DFT results

Fm-3m CaSe(100) on P-62m SrP(10-10) was studied in r2SCAN+rVV10, where its ideal work of separation (W_sep) equals 0.85 J/m², its minimum interfacial distance equals 2.85 angstrom and its interfacial dipole equals 0.18 eV.
trigonal titanium ditelluride (0001)/tetragonal Ti4O5 (101) was studied in r2SCAN+rVV10, where its ideal work of separation (W_sep) equals 1.87 J/m², its minimum interfacial distance equals 2.67 angstrom and its contact potential V_c equals 1.65 eV.
Zr5Ga2Al (space group #140) was studied in r²SCAN, where its 4d orbital population per Zr atom (occupied states) equals 3.0, its Zr 4d-band center vs. E_F (occupied states) equals -1.37 eV, its 4s orbital population per Ga atom (occupied states) equals 1.1, its Ga 4s-band center vs. E_F (occupied states) equals -6.52 eV, its 4p orbital population per Ga atom (occupied states) equals 2.4 and its Ga 4p-band center vs. E_F (occupied states) equals -2.07 eV.
Within HSE06 + spin-orbit coupling, holes in BaZn2Si2O7 (space group #63) is found to have a thermopower S with 1e+18 carriers/cm³ at 900 K of 760 μV/K, a thermopower S with 1e+19 carriers/cm³ at 900 K of 561 μV/K, a thermopower S with 1e+20 carriers/cm³ at 900 K of 364 μV/K and a thermopower S with 1e+21 carriers/cm³ at 900 K of 170 μV/K.
zinc-blende cadmium(II) oxide (under 9 GPa) was studied in r²SCAN (remark: without LO-TO splitting), where its maximum zone-center phonon frequency (no LO-TO splitting) equals 393 cm⁻¹. Measurements on CdO (rocksalt, Fm-3m) at ambient pressure find a highest zone-centre phonon of 262 cm⁻¹ (infrared measurements).
CsAg3Se2 (space group C2/m) was studied in HSE06 + spin-orbit coupling, where its electrical conductivity per relaxation time σ/τ of the undoped material at 600 K equals 0.00055 ×10¹⁸ per Ω m s and its electrical conductivity per relaxation time σ/τ of the undoped material at 900 K equals 0.020 ×10¹⁸ per Ω m s.
Holes in chalcopyrite beryllium silicon nitride was studied in r2SCAN + spin-orbit coupling, where its (S²σ/τ)_max at room temperature equals 44 ×10¹⁰ W/(m K² s), its (S²σ/τ)_max at T = 600 K equals 97 ×10¹⁰ W/(m K² s) and its (S²σ/τ)_max at T = 900 K equals 130 ×10¹⁰ W/(m K² s).
Within PET-MAD-S 1.6+D3(BJ) (machine-learned potential), HfSn2GeO8 (space group Immm) is found to have a lowest zone-centre optic mode frequency (negative when imaginary) of 75.44 cm⁻¹, an average κ_L at room temperature of 16.35 W/(m K) and an average κ_L at room temperature (isotopically pure) of 16.66 W/(m K).
Se5S3 (space group #1) (under 8 GPa) was studied in M05-2X, where its computed E_g equals 3.89 eV.
KGdP2O7 (space group #5) was studied in r²SCAN, where its magnetic moment equals 0.64 μB per atom.
Within HSE06, a (110)-oriented Au3Sn2Bi2 surface (space group #12) (film 4.0 angstroms in thickness) is found to have an E_vac − E_F of 4.22 eV.
Ca3Cr3N5 (space group #2) was studied in r²SCAN, where its density of states at the Fermi energy equals 0.23 per eV per atom.
Within HSE06, the Cu_Mg defect in CuMg2InS4 (space group #121) (remark: further charges may be stable) is found to have a (0/−1) level relative to the valence band maximum of 0.83 eV and a (0/−1) level's depth below the conduction band minimum of 1.57 eV.
Ba2MnTaO6 (space group #139) was studied in r2SCAN+U, where its Ba-site V_zz equals 1.64 ×10²¹ V/m², its (V_xx − V_yy)/V_zz at the Ba site equals 0.00, its unsigned quadrupole coupling constant (QCC) of Ba equals 9.38 MHz, its highest NQR transition frequency for Ba equals 4.69 MHz, its Mn-site V_zz equals -1.87 ×10²¹ V/m² and its (V_xx − V_yy)/V_zz at the Mn site equals 0.01.
half-Heusler ZrPtPb was studied in PBEsol, where its static k value equals 23.5.
Within r²SCAN, Ca3RhPd (space group #69) is found to have a R at λ = 450 nm of 47 %, a R at λ = 550 nm of 47 %, a R at λ = 633 nm of 46 % and a R at λ = 650 nm of 46 %.